Calculated properties

Q: What does r²SCAN give for Zn₃Cu₆Fe [P2₁/m]?
A: The ⟨V_Bader⟩(Fe) is 11.8 Å^3, the ⟨V_Bader⟩(Cu) is 12.2 Å^3 and the ⟨V_Bader⟩(Zn) is 12.0 Å^3.

Task: estimate the r²SCAN result for ordered SrGe₀.₇₅Si₀.₂₅ [Pmm2].
Answer: stiffness coefficient c11 83.1 GPa, stiffness coefficient c12 25.3 GPa, stiffness coefficient c13 20.6 GPa, stiffness coefficient c22 89.3 GPa, stiffness coefficient c23 25.7 GPa and stiffness coefficient c33 75.8 GPa

Task: estimate the r²SCAN result for a P_O center in B1 ZnO (substituted fraction x = 1/27).
Answer: computed largest gap near E_F 0.691 eV and computed gap between the highest occupied and lowest unoccupied levels 0.000 eV
Experiment gives undoped ZnO (hexagonal) a band gap of 3.3 eV (4 K, direct).

Q: What does r²SCAN give for Mn₂Sc [Cmcm]?
A: The average Sc Bader charge is 1.41 e and the average Mn Bader charge is -0.71 e.

Task: estimate the r²SCAN result for Y7Pd2S2 [Imm2].
Answer: μ_0M_s 0.034 T and P(E_F) 14 %

Task: estimate the r²SCAN result for TlH3As4O12 [P1].
Answer: stiffness coefficient c24 -7.9 GPa, stiffness coefficient c25 0.4 GPa, stiffness coefficient c26 -3.6 GPa, stiffness coefficient c34 -3.7 GPa, stiffness coefficient c35 -10.6 GPa and stiffness coefficient c36 5.9 GPa

Task: estimate the r²SCAN result for a Ta_Ti center in delta′-Ti₂N (substituted fraction x = 1/20).
Answer: lattice parameter a 4.139 angstrom, c lattice constant 8.840 angstrom, average distance from the dopant site to its 3 nearest neighbors 2.123 angstrom and change in cell volume per atom 0.368 %

Task: estimate the PBE+D3 result for B2 RuHf [Pm3̄m].
Answer: lattice parameter a 3.219 angstrom
When it is measured, a = 3.225 Å (diffraction).

Task: estimate the r2SCAN with spin–orbit coupling result for HgP₂ [R3m] (remark: The undoped crystal's own electrons and holes change the coefficient by 10 μV/K or more up to 10¹⁸ per cm³ at 600 K and up to 10¹⁹ at 900 K, and the second set's often at heavier doping and lower temperature too. Those values, of which some even have their sign reversed, hang on the gap, and on giving electrons and holes the same relaxation time. r2SCAN usually makes a gap too narrow. HSE06 gives these bands a gap of 0.66 eV).
Answer: intrinsic carrier concentration n_i at T = 600 K 3.6e+17 per cm³ and intrinsic carrier concentration n_i at T = 900 K 5.9e+18 per cm³

Task: estimate the r2SCAN+rVV10 with HSE06 band edges result for Pnma SrCaSn(001) on F-43m ZnTe(111)B.
Answer: valence band offset ΔE_v (positive if lower in ZnTe) 0.86 eV and conduction band offset ΔE_c (positive if lower in ZnTe) -0.55 eV

Q: What does r2SCAN shifted to the HSE06 gap with spin–orbit coupling give for ZnBeTe2 [R3m]?
A: The n_o(589 nm) is 2.84 and the refractive index along the c axis at 589 nm is 2.88.

Q: What does r²SCAN give for AlMoTiHf [P4mm]?
A: The mean interband ε″ (800–2500 nm) is 27.

Task: estimate the AM05 result for BiAgSrBa [F4̄3m].
Answer: arithmetic mean of the Voigt and Reuss shear moduli 19.07 GPa, VRH Young's modulus 47.52 GPa, stiffness matrix element C11 59.93 GPa, stiffness matrix element C12 16.83 GPa, stiffness matrix element C44 17.57 GPa and Hill-averaged Poisson ratio 0.246

Q: What does r²SCAN give for ordered Mg₀.₇₅Cd₀.₂₅F₂ [Immm]?
A: The mean electronic dielectric constant ε_∞ is 2.078 and the static refractive index n(0) averaged over directions is 1.441.

Q: What does r2SCAN+rVV10 give for RuI2Cl [Amm2]?
A: The reflectivity for light of wavelength 450 nm is 32 %, the reflectivity for light of wavelength 550 nm is 30 %, the reflectivity for light of wavelength 633 nm is 29 % and the reflectivity for light of wavelength 650 nm is 30 %.

Q: What does PBEsol give for Zn₃CdBe₃Se₇ [R3m]?
A: The hole effective mass m_h* harmonically averaged over directions is 0.498 mₑ, the arithmetic mean of the Voigt and Reuss shear moduli is 31.38 GPa, the VRH Young's modulus is 81.37 GPa, the stiffness matrix element C11 is 109.0 GPa and the stiffness matrix element C12 is 42.49 GPa.